DFT results

L12 Au3Pd was studied in r²SCAN (remark: doubtful), where its density of states within about 0.4 eV of the Fermi level equals 0.305 states/eV per atom.
Within GGA-PBEsol, TaPbO3Se (Amm2) is found to have a density of 7.178 g/cm³, a mean distance to the nearest neighbour of 2.137 Å, a lattice constant a of 3.219 Å, a lattice constant b of 6.435 Å, a lattice constant c of 11.51 Å and a mean distance from the Ta site to its 4 nearest neighbours of 1.915 Å.
When unstrained La (Fm-3m) is measured, the volume is 37.03 Å³/atom (diffraction). hcp La (under biaxial strain of -1.5% in the (10-10) plane) was studied in GGA-PBEsol, where its volume equals 33.8 Å³/atom.
TiSb2O6 (R3) was studied in r2SCAN+rVV10, where its density equals 5.56 g/cm³ and its cohesive energy equals 5.05 eV/atom.
Within r²SCAN, W2Ba3O9 (P63/mmc) is found to have a density of 7.39 g/cm³, an energy above competing phases of 2 meV/atom and a cohesive energy of 6.32 eV/atom.
HgLi2O2 (Amm2) was studied in r²SCAN, where its formation energy equals -1.37 eV/atom.
Experiment gives Na2KSb (cubic, AlCu2Mn type, Fm-3m) a band gap of 1.0 eV (p-type). Na2KSb (Fm-3m) (P = 6 GPa) was studied in LDA, where its theoretical band gap equals 1.35 eV.
Experimentally, FeLiO2 (cubic, Fm-3m) has a density of 4.368 g/cm³ (single crystal). gamma-FeLiO2 (I41/amd) was studied in HSE06, where its theoretical least direct gap equals 3.56 eV and its density equals 4.42 g/cm³.
Within r²SCAN, Bi3RhSr (I4mm) is found to have a volume of 29.6 Å³/atom.
Within r2SCAN+rVV10, BiLa2 (I4/mmm) is found to have a formation energy of -0.93 eV/atom.
V2F7 (C2/c) was studied in r2SCAN+U, where its density equals 3.02 g/cm³.
Within r2SCAN+rVV10, VCsCl2F (Cmcm) is found to have a net magnetic moment of 0.00 μB/atom.